Simulation summary

KNiO₂ [P4₁2₁2] by DFT (r2SCAN) → density 3.56 g/cm³, cohesive energy 4.05 eV/atom
ordered In₀.₅Ga₀.₅S₀.₅Se₀.₅ [R3m], 2D sheet, 3 layers by r2SCAN+D3(BJ) → cleavage energy 0.19 J/m2
MoPd₃ [I4/mmm] by DFT (PBEsol) → density of states within about 0.2 eV of the Fermi level 0.755 states/eV per atom, mean Fermi velocity 3.757 10⁵ m/s, shear modulus (Hill average) 104.8 GPa, Young's modulus (Hill average) 275.1 GPa, elastic constant C11 332.7 GPa, elastic constant C12 211.8 GPa
CaCdF4 [Pmmn], (100) surface, 7.8 Å film by PBE+D3 → surface ionization energy 7.05 eV
SrMg₂Pd [Cmcm] by r2SCAN, from the optical spectrum → plasma energy of the free electrons 4.53 eV
KTb(SO4)2 [P-3m1] by hybrid DFT (HSE06) (remark: 4f levels left out) → theoretical band gap 7.13 eV
Nb₄WTe₂S₂ [Cm] by r2SCAN+rVV10 → volume 18.6 Å³/atom
Ni3Pb2S2 [R-3m] by DFT (PBEsol) → bulk modulus 73 GPa
TiNb₂CN₂ [P-6m2] by SevenNet-0 (machine-learned potential) → lowest optical phonon at the zone centre (negative if imaginary) 117.0 cm⁻¹
RhIrCuSn [F-43m] by DFT (PBEsol) → density 13.63 g/cm³, states at Fermi level 0.37 per eV per atom
TaBr2F [C2/m] by rev-vdW-DF2 → formation energy -1.47 eV/atom
AlB2-type TiB2 [P6/mmm], +1.2% uniaxial strain along [1-100] by DFT (r2SCAN) → density of states within about 0.2 eV of the Fermi level 0.123 states/eV per atom, Drude plasma energy (mean over directions) 3.620 eV, resistivity times mean free path, ρλ (mean over directions) 23.52 10⁻¹⁶ Ω m², energy relative to the unstrained cell 2.449 meV/atom, uniaxial stress, positive in tension 7.634 GPa
Sn₂Nb₂O₇ [I4₁] by DFT (r2SCAN) → volume 13.9 Å³/atom
Zr5Si3B [P63/mcm] by a learned potential, Reuss's bound at 300 K, on a structure that the potential relaxed and DFT didn't → Reuss bulk modulus at 300 K by a learned potential 143.6 GPa
SrSm₂Zr₄F₂₄ [P4/mmm] by PBE0 → density 3.02 g/cm³, energy above competing phases 125 meV/atom
BaBiPo₂Te [P4/nmm] by rev-vdW-DF2 → density 7.87 g/cm³, states at Fermi level 0.34 per eV per atom
fluorite-type PtGa₂ [Fm-3m] by DFT (r2SCAN) → formation energy -0.63 eV/atom
T2-MgAl₂C₂ [P-3m1] by diffusion Monte Carlo on cohesion (with LDA's fixed nodes) → cohesive energy by diffusion Monte Carlo 4.93 eV per atom
Ir5Zn2SiB2 [P4/mbm] by a learned potential, quasi-harmonic to first order, on a structure that the potential relaxed and DFT didn't → mean linear thermal expansion at 300 K by a learned potential 8.0 10⁻⁶/K, mean linear thermal expansion from 300 to 1000 K by a learned potential 8.7 10⁻⁶/K, mean Grüneisen parameter at 300 K by a learned potential 2.23, thermal pressure coefficient at 300 K by a learned potential 6.53 MPa/K, thermal expansion along a at 300 K by a learned potential 7.9 10⁻⁶/K, thermal expansion along b at 300 K by a learned potential 7.9 10⁻⁶/K
ordered Ga₀.₅Al₀.₅P₀.₂₅As₀.₇₅ [R3m], (11-20) surface plane, 3.9 Å film by r2SCAN+rVV10 (remark: doubtful: it includes the strain energy of another functional's geometry) → surface energy 0.77 J/m2
SnSTe [P3m1], 2D sheet, 1 layer by r2SCAN+D3(BJ) → cleavage energy 0.32 J/m2
GdFe3B2 [P6/mmm] by DFT (r2SCAN) → shear modulus 79.3 GPa, Young's modulus 205 GPa
CdAs2O6 [P-31m], +2.25% uniaxial strain along [0001] by DFT (PBEsol) → volume 11.4 Å³/atom; vs expt.: unstrained CdAs2O6 (P-31m): volume = 10.91 Å³/atom (293 K, diffraction)
K₂SeBr₆ [Fm-3m] by DFT (r2SCAN) → density 3.65 g/cm³, energy above competing phases 7 meV/atom, cohesive energy 2.36 eV/atom